DFT results

At the HSE06+D3 level, Li₂TiCl₆ (space group R3̄, #148) shows an atomic volume of 22 Å^3/atom.

At the r²SCAN level, GeSi₈C (space group R3m, #160) (+0.5% (101̄0) biaxial strain) shows an atomic volume of 19 Å^3/atom.

According to DFT-LDA, CuO (space group Fm3̄m, #225) has an atomic volume of 9 Å^3/atom. Measurements on CuO (C2/c) find a volume of 10.13 Å³/atom (diffraction).

According to r²SCAN, BaSnN₂ (space group I4̄2d, #122) has an atomic volume of 19 Å^3/atom.

According to GGA-PBEsol, Cd₃Hg₂Se₂Te₃ (space group Cm, #8) (+1.6% (001) biaxial strain) (remark: doubtful: it relaxed to a cell whose proportions differ from the given one's by over 8%) has an atomic volume of 33 Å^3/atom.

At the r²SCAN level, Cu₅Au₂Ga (space group I4/mmm, #139) shows an atomic volume of 13 Å^3/atom.

According to r²SCAN, Zn₃InAlSe₆ (space group R3, #146) (-1.5% (0001) biaxial strain) has an atomic volume of 24 Å^3/atom.

According to r2SCAN+rVV10, SbTeSe₃ (space group P2₁/m, #11) has an atomic volume of 30 Å^3/atom.

At the r²SCAN level, Bi₃Rh₃O₁₁ (space group Pmn2₁, #31) shows an atomic volume of 13 Å^3/atom.

According to r²SCAN, ZrTi₃N₄ (space group Pm3̄m, #221) has an atomic volume of 10 Å^3/atom.

According to GGA-PBEsol, ScPdAg (space group I4mm, #107) has an atomic volume of 17 Å^3/atom.

At the PET-OMAD-S (machine-learned potential) level, In2BiSbS6 (space group Pmn21) shows an atomic volume of 23 Å^3/atom.

According to r2SCAN+rVV10, RbCdP (space group P6₃/mmc, #194) has an atomic volume of 29 Å^3/atom.

According to r²SCAN, LaRu₄P₁₂ (space group Im3̄, #204) has an atomic volume of 16 Å^3/atom.

According to r2SCAN+rVV10, MnSc₄Cr₅ReO₂₈ (space group P1, #1) has an atomic volume of 16 Å^3/atom.

According to GGA-PBEsol, weberite-type Na₂NiCrF₇ (-0.5% (001) biaxial strain) has an atomic volume of 12 Å^3/atom. As measured, unstrained Na2NiCrF7 (Imma) has a volume of 12.37 Å³/atom (diffraction).

At the r²SCAN level, Zr₂RhIrAs₂ (space group Pm, #6) shows an atomic volume of 19 Å^3/atom.

According to DFT-LDA, SnGeSeTe (space group R3m, #160) (external pressure of 0.5 GPa) has an atomic volume of 25 Å^3/atom.

According to PET-MAD-S 1.6 (machine-learned potential), Ac₂Lu₂Te₅S (space group Cm, #8) (-2.4% (010) biaxial strain) has an atomic volume of 32 Å^3/atom.

According to r²SCAN, Lu₈Zr₇N₆ (space group P3̄1m, #162) has an atomic volume of 18 Å^3/atom.

At the r²SCAN level, Sr₂Au₃Al₄Si (space group P4̄m2, #115) shows an atomic volume of 21 Å^3/atom.

At the r2SCAN+U level, olivine-type LiMnAsO₄ shows an atomic volume of 12 Å^3/atom.

According to optB88-vdW, GeS2 (space group P3121) (+0.75% biaxial strain in the (0001) plane) has an atomic volume of 24 Å^3/atom. Experimentally, unstrained GeS2 (I-42d) has a volume of 22.88 Å³/atom (diffraction).

According to r²SCAN, CuSbF₇ (space group Imma, #74) has an atomic volume of 16 Å^3/atom.